Calculated properties

CaCu₂Si₂ [I4/mmm]
functional: DFT-PBEsol
V/N: 15.7 Å3/atom
experimental value: volume = 16.32 Å³/atom (diffraction)

antifluorite sodium sulphide
functional: DFT-r2SCAN
V/N: 22.8 Å3/atom
experimental value: volume = 23.39 Å³/atom (diffraction)

KCrTi₂O₆ [C2/m]
functional: r2SCAN+U
V/N: 12.7 Å3/atom

Ru₂IrNi [P3m1]
functional: DFT-PBEsol
V/N: 12.9 Å3/atom

MgZr₂Nb [Fm3̄m]
functional: DFT-PBE
V/N: 20.9 Å3/atom

Rb₂CaFe(CN)₆ [Fm3̄m]
functional: DFT-r2SCAN
V/N: 20.0 Å3/atom

ReO3-type scandium trifluoride
functional: DFT-r2SCAN
V/N: 16.5 Å3/atom
experimental value: volume = 16.15 Å³/atom (300 K, diffraction)

Hf₂WTc₂Os [P4/mmm]
functional: DFT-r2SCAN
V/N: 16.4 Å3/atom

K₂CuAuCl₆ [C2/m]
functional: HSEsol
V/N: 26.6 Å3/atom

HfSe2S [P21/m]
functional: r2SCAN+D4
V/N: 22.6 Å3/atom

Pt₂Al₃ [P3̄m1], ε_biax = -1.5% in the (0001) plane
functional: vdW-DF-C09
V/N: 15.9 Å3/atom

Dy₂Pt₂In [P4/mbm]
functional: DFT-PBE
V/N: 22.2 Å3/atom

YScAlN₃ [P3m1]
functional: LAK
V/N: 11.6 Å3/atom

Ba₂CuCrO₆ [P2]
functional: r2SCAN+U
V/N: 15.8 Å3/atom

silicon (Si)
functional: DFT-PBEsol
V/N: 20.0 Å3/atom
experimental value: volume = 20.02 Å³/atom (298 K, diffraction)

CsAuZn2 [R3m]
functional: r2SCAN+rVV10
V/N: 28.6 Å3/atom

spinel LiFeCr₄O₈
functional: r2SCAN+U
V/N: 10.2 Å3/atom

PtAl₄ [Ccce]
functional: DFT-PBEsol
V/N: 17.5 Å3/atom

tsumoite (bismuth monotelluride)
functional: DFT-r2SCAN
V/N: 36.2 Å3/atom
experimental value: volume = 33.89 Å³/atom (diffraction)

CsCaH3 [P63/mmc]
functional: DFT-r2SCAN
V/N: 24.1 Å3/atom

cubic Laves phase LaAl2 [Fd-3m]
functional: DFT-r2SCAN
V/N: 22.4 Å3/atom

NbMo [Cmme]
functional: DFT-r2SCAN
V/N: 16.7 Å3/atom

TlSbSe₂ [Cm]
functional: r2SCAN+rVV10
V/N: 29.4 Å3/atom
experimental value: TlSbSe2 (Cmmm): volume = 28.21 Å³/atom (diffraction)

Ac4BiSb3O4 [Pm]
functional: r2SCAN+rVV10
V/N: 25.8 Å3/atom